DFT results

YLu2B6 in R-3m by PBEsol -> mean linear thermal expansivity at 300 K 6.006 ppm/K, overall Grueneisen parameter (T = 300 K) 1.246, heat capacity Cp at 300 K 161.37 J/(mol K), 298.15 K entropy 145.89 J/(mol K)
Li2BeCl4 in I-42m by r2SCAN, harmonic, at constant volume -> isochoric heat capacity at 298 K from r2SCAN harmonic lattice dynamics 149.8 J/(mol K)
Mg2AgPdSb2 in P-4m2 by PET-OMAD-S (machine-learned potential) -> mean linear thermal expansivity at 300 K 15.99 ppm/K, overall Grueneisen parameter (T = 300 K) 1.782, heat capacity Cp at 300 K 146.82 J/(mol K), 298.15 K entropy 223.98 J/(mol K)
BeCN2 in Cmc21, temperature: 300 by self-consistent phonons (a learned potential corrected by r2SCAN, on DFT's structure as the potential relaxed it when warm) -> SCPH phonon free energy at 300 K using a machine-learned potential corrected to r2SCAN 135.4 meV/atom, SCPH vibrational entropy S_vib at 300 K (r2SCAN-corrected potential) 26.0 J/(mol K), temperature above which the structure is dynamically stable by SCPH with a machine-learning potential corrected to r2SCAN 0.0 K, anharmonicity measure σ^A at 300 K without zero-point motion (SCPH, r2SCAN-corrected potential) 0.15
Zr5F16 in P4/nnc by a learned potential, harmonic, at constant volume, on a structure that the potential relaxed and DFT didn't -> harmonic vibrational heat capacity at T = 298 K using a machine-learning force field (MLFF) 433 J/(mol K)
NaLiS in F-43m by PBE -> mean linear thermal expansivity at 300 K 31.88 ppm/K, heat capacity Cp at 300 K 71.70 J/(mol K), 298.15 K entropy 85.86 J/(mol K)
LTB (Li2B4O7) in I41cd by PBEsol, quasi-harmonic to first order, at constant pressure, with the electrons' part, if any -> PBEsol specific heat at constant pressure at 300 K 176 J/(mol K); vs lab value: heat capacity = 182.29 J/(mol K) (298.15 K)
rock-salt potassium hydride (KH) by PBE (remark: doubtful) -> mean linear thermal expansivity at 300 K 39.96 ppm/K, overall Grueneisen parameter (T = 300 K) 1.206, heat capacity Cp at 300 K 40.02 J/(mol K), 298.15 K entropy 51.76 J/(mol K); vs lab value: linear thermal expansion coefficient = 36 10⁻⁶/K (300 to 673 K), heat capacity = 38 J/(mol K) (298 K)
KTaTe2 in R3m, element: Te by a learned potential, harmonic, at constant volume, on a structure that the potential relaxed and DFT didn't -> harmonic vibrational heat capacity at T = 298 K using a machine-learning force field (MLFF) 96.0 J/(mol K)
jervisite (NaScSi2O6) by PET-OMAD, quasi-harmonic to first order, at constant pressure (on a structure that the potential relaxed and DFT didn't) -> constant-pressure heat capacity at 300 K from a machine-learning potential 172 J/(mol K)
RhPt3 in Pm-3m by PBEsol -> mean linear thermal expansivity at 300 K 8.042 ppm/K, overall Grueneisen parameter (T = 300 K) 2.462, heat capacity Cp at 300 K 102.40 J/(mol K), 298.15 K entropy 151.96 J/(mol K)
WVSi4 in P4/mmm by PBEsol -> minimum optical phonon frequency ω_min at the Γ point (imaginary modes negative) 194.2 1/cm, mean linear thermal expansivity at 300 K 7.071 ppm/K, basal-plane linear expansion coefficient α⊥ at 300 K 6.929 ppm/K, linear thermal expansion coefficient parallel to the c axis at 300 K 7.354 ppm/K, overall Grueneisen parameter (T = 300 K) 1.611, heat capacity Cp at 300 K 129.42 J/(mol K)
Li2NbSe2Br in P63/mmc by r2SCAN+rVV10, harmonic -> r2SCAN ratio of the top to the bottom of the first phonon gap (1 if gapless) 1, ZPVE (r²SCAN) 37.0 meV/atom, vibrational entropy S_vib at 298 K (r2SCAN) 177.0 J/(mol K)
Ba3O2Te in Immm by PBEsol, harmonic -> upper bound over lower bound of the lowest phononic bandgap from DFT-PBEsol (taken as 1 without a gap) 1, E_ZPE from PBEsol phonons 26.2 meV/atom, harmonic lattice entropy at 298 K from PBEsol phonons 244.2 J/(mol K), harmonic lattice specific heat at 298 K computed with the PBEsol functional 142.2 J/(mol K)
Ta2Co in I4/mcm by PBEsol -> minimum optical phonon frequency ω_min at the Γ point (imaginary modes negative) 100.3 1/cm, mean linear thermal expansivity at 300 K 6.898 ppm/K, overall Grueneisen parameter (T = 300 K) 1.864, heat capacity Cp at 300 K 73.56 J/(mol K), 298.15 K entropy 105.30 J/(mol K)
AgSn3SbTe5 in R3m, temperature: 300 by PET-OMAD, anharmonic (SCPH), at 300 K (on a structure that the potential relaxed and DFT didn't) -> volume at 300 K from SCPH with a machine-learned potential 29.88 Å³/atom, vibrational entropy at 300 K from SCPH with a machine-learning potential 501 J/(mol K)
rock-salt HfC in Fm-3m, at 12 GPa by PBEsol -> mean linear thermal expansivity at 300 K 4.185 ppm/K, overall Grueneisen parameter (T = 300 K) 1.465, heat capacity Cp at 300 K 36.72 J/(mol K), 298.15 K entropy 36.72 J/(mol K); vs lab value: HfC (Fm-3m) at ambient pressure: linear thermal expansion coefficient = 6.3 10⁻⁶/K (polycrystal, 298 to 1273 K), heat capacity = 36.2 J/(mol K) (ceramic), standard entropy = 41.21 J/(mol K) (298 K)
Ac8(AsO3)7(AsO4) in P1 by r2SCAN, harmonic -> r2SCAN ratio of the top to the bottom of the first phonon gap (1 if gapless) 1.07, ZPVE (r²SCAN) 58.4 meV/atom, vibrational entropy S_vib at 298 K (r2SCAN) 1017 J/(mol K)
KF in Fm-3m by PET-OMAD-S (machine-learned potential) -> mean linear thermal expansivity at 300 K 38.35 ppm/K, overall Grueneisen parameter (T = 300 K) 1.721, heat capacity Cp at 300 K 50.22 J/(mol K), 298.15 K entropy 68.36 J/(mol K); vs lab value: linear thermal expansion coefficient = 31.7 10⁻⁶/K (NaCl structure, 300 K, dilatometer), Grüneisen parameter = 1.52 (295 K, quoted experimental value), heat capacity = 49.113 J/(mol K) (298.15 K, from polynomial fit to data), standard entropy = 66.57 J/(mol K) (298 K)
Sc2Al in P63/mmc by PBEsol, quasi-harmonic to first order, at constant pressure, with the electrons' part, if any -> PBEsol specific heat at constant pressure at 300 K 72.9 J/(mol K)
WTc in Pm-3m by PBEsol, harmonic -> upper bound over lower bound of the lowest phononic bandgap from DFT-PBEsol (taken as 1 without a gap) 1, E_ZPE from PBEsol phonons 24.6 meV/atom, harmonic lattice entropy at 298 K from PBEsol phonons 78.6 J/(mol K)
Li2MnF5 in C2/c by harmonic phonons (r2SCAN+U, with PBEsol+U's Born charges) -> r2SCAN+U top-to-bottom frequency ratio of the first phonon gap (1 if gapless) 1.06, zero-point energy (r2SCAN+U) 56.9 meV/atom, S_vib (298 K, r2SCAN+U) 171.2 J/(mol K), vibrational heat capacity Cv at 298 K from r2SCAN+U harmonic phonons 163.2 J/(mol K)
gallium sesquisulfide (Ga2S3) in R-3c by PET-OMAD-S (machine-learned potential) -> minimum optical phonon frequency ω_min at the Γ point (imaginary modes negative) 68.45 1/cm, mean linear thermal expansivity at 300 K 11.19 ppm/K, overall Grueneisen parameter (T = 300 K) 1.450, heat capacity Cp at 300 K 115.35 J/(mol K), 298.15 K entropy 147.25 J/(mol K); vs lab value: Ga2S3 (Cc): heat capacity = 24.999 cal/(mol K) (298 K); Ga2S3 (monoclinic ordered metal-deficient zinc blende, Cc): standard entropy = 142.8 J/(mol K) (powder, 298 K, integration of measured heat capacity)
Li3AsF6 in C2/m by r2SCAN+rVV10, harmonic, at constant volume -> isochoric heat capacity at 298 K from r2SCAN harmonic lattice dynamics 202 J/(mol K)